zinc-blende Sn0.5Ge0.5 | PBEsol | atomic volume 29 A^3/atom
CsCeCo2F8 (R-3) | r2SCAN+U | atomic volume 17 A^3/atom
MgC2 (magnesium acetylide) (C2/m) | r2SCAN | atomic volume 12 A^3/atom
rock-salt TlBr (Fm-3m) | optB88-vdW | atomic volume 37 A^3/atom [measured: TlBr (Pm-3m): volume = 31.52 Å³/atom (diffraction)]
ScRh2Zn (Fm-3m) | r2SCAN | atomic volume 15 A^3/atom
TaPd4Cu3 (I4/mmm) | r2SCAN | atomic volume 14 A^3/atom
Ti3RuCu2 (P4/mmm) | r2SCAN | atomic volume 14 A^3/atom
Na2S5 (sodium pentasulfide) (C2/m) | PBEsol | atomic volume 20 A^3/atom [measured: Na2S5 (Pnma): volume = 23.19 Å³/atom (diffraction)]